Formula; Symmetry; System; experiment; Functional; Remark; Result
Tl3Ho2ScSe6; C2/m; -; -; HSE06 hybrid DFT; 4f levels left out; "computed Eg^dir 1.96 eV; bandgap calculated with spin–orbit coupling (SOC) 1.39 eV; computed lowest direct bandgap including spin-orbit interaction 1.79 eV"
Na5Ag3S4; Pccm; -; -; r2SCAN meta-GGA; -; computed Eg^dir 1.56 eV
RbBeAsO4; Pna21; -; -; HSE06 hybrid DFT; -; "computed Eg^dir 6.02 eV; bandgap calculated with spin–orbit coupling (SOC) 6.02 eV"
alpha-quartz-type BeF2; -; -; -; HSE06 hybrid DFT; -; computed Eg^dir 11.05 eV
Tl2LaTbSe4; P2/m; -; -; r2SCAN+rVV10; 4f levels left out; "computed Eg^dir 1.71 eV; bandgap calculated with spin–orbit coupling (SOC) 1.48 eV; computed lowest direct bandgap including spin-orbit interaction 1.70 eV"
BeGa2O4; Cc; -; -; HSE06 hybrid DFT; -; computed Eg^dir 4.95 eV
marcasite-type RuSb2; Pnnm; -; smallest direct gap = 0.79 eV (orthorhombic marcasite-type, single crystal, along c, infrared reflectivity); r2SCAN-L; -; computed Eg^dir 0.54 eV
C12H11BrN2O; P-1; -; -; HSE06 hybrid DFT; -; "computed Eg^dir 3.04 eV; bandgap calculated with spin–orbit coupling (SOC) 2.92 eV"
Li2In2GeSe6; Cc; structure relaxed with r2SCAN+rVV10; band gap = 2.3 eV (powder); an optimally tuned hybrid with spin-orbit coupling; -; computed Eg^dir 2.62 eV
CsAlH5As3O12; Cc; -; -; r2SCAN meta-GGA; -; computed Eg^dir 4.52 eV
RaPb4S5; Immm; -; -; HSE06 hybrid DFT; -; "computed Eg^dir 1.67 eV; bandgap calculated with spin–orbit coupling (SOC) 0.99 eV; computed lowest direct bandgap including spin-orbit interaction 1.03 eV"
CsGdCdSe3; Cmcm; -; band gap = 2.54 eV (single crystal, (001) face); vdW-DF-cx; -; computed Eg^dir 1.44 eV
AlSiTe3; P-31m; -; -; HSE06 hybrid DFT; -; "computed Eg^dir 1.87 eV; bandgap calculated with spin–orbit coupling (SOC) 1.46 eV; computed lowest direct bandgap including spin-orbit interaction 1.64 eV"
Li6CaCl8; Fm-3m; -; -; HSE06 hybrid DFT; -; "computed Eg^dir 7.39 eV; bandgap calculated with spin–orbit coupling (SOC) 7.35 eV"
Ca10(PO4)6Te; P-3; -; -; HSE06 hybrid DFT; -; "computed Eg^dir 4.66 eV; bandgap calculated with spin–orbit coupling (SOC) 4.44 eV; computed lowest direct bandgap including spin-orbit interaction 4.46 eV"
C5H14Cl4N3Sb; P-1; -; -; r2SCAN+rVV10; -; "computed Eg^dir 3.93 eV; bandgap calculated with spin–orbit coupling (SOC) 3.77 eV"